We ran r2SCAN meta-GGA on monoclinic Zr₅Ta (Cm) and found that its bulk modulus is 101 GPa.
We ran r2SCAN meta-GGA on trigonal ordered Cs₁.₅K₀.₅NO₃ (P-3m1) and found that its energy above hull is 29 meV/atom, its cohesive energy is 3.51 eV/atom and its density is 3.82 g/cm³.
When zinc-blende CdSe (F-43m) is calculated with HSE06 hybrid DFT, the volume is 29.0 Å³/atom. In experiments on CdSe (P63mc), the volume is 28.05 Å³/atom (diffraction).
We ran r2SCAN meta-GGA on monoclinic LaMg₃Co (P2₁/m) and found that its permittivity at 633 nm (ε1) is -8.1 and its permittivity at 633 nm (ε2) is 24.
We ran r2SCAN meta-GGA on tetragonal Ta₅Nb₄Pt (P4/mmm) and found that its volume is 17.7 Å³/atom.
When Cmc2₁ Mg₂PN₃(100) covered by R-3m KTbS₂(10-14) is calculated with r2SCAN+rVV10 with HSE06 band edges (remark: 4f levels left out), the valence offset (film less substrate) is -0.46 eV and the conduction offset (film less substrate) is -2.47 eV.
We ran r2SCAN meta-GGA on tetragonal Sc₅IrAl₄ (P4/mmm) and found that its calculated band gap with spin-orbit coupling is 0.00 eV.
We ran r2SCAN meta-GGA on trigonal Th₂PON (P3m1) and found that its mean on site force constant (Th) is 232 N/m, its mean on site force constant (P) is 122 N/m, its mean on site force constant (O) is 128 N/m and its mean on site force constant (N) is 155 N/m.
We ran r2SCAN meta-GGA on cubic Cs₂GeF₆ (Fm-3m) and found that its bulk modulus is 19 GPa.
When orthorhombic Cu₂In (Cmcm) is calculated with vdW-DF3-opt1, the density of states within about 0.2 eV of the Fermi level is 0.277 states/eV per atom.
When tetragonal LiTi₂Ir₃ (P4/mmm) is calculated with SevenNet-l3i5 (machine-learned potential), the bulk modulus is 233 GPa.
We ran DFT (PBEsol) on hexagonal RuB (P-6m2) and found that its lowest optical phonon at the zone centre (negative if imaginary) is 554.6 cm⁻¹.